Simulation summary

## bcc Ta
DFT (PBE) results
V/N: 18.3 Å^3/atom
lab value: volume = 18.01 Å³/atom (diffraction)

## O₆Sb₂Te (No. 4)
r2SCAN meta-GGA results
V/N: 15.1 Å^3/atom

## FNTi (No. 129)
r2SCAN+rVV10 results
V/N: 11.4 Å^3/atom

## AuCl₂Tl (No. 62)
r2SCAN+rVV10 results
V/N: 26.7 Å^3/atom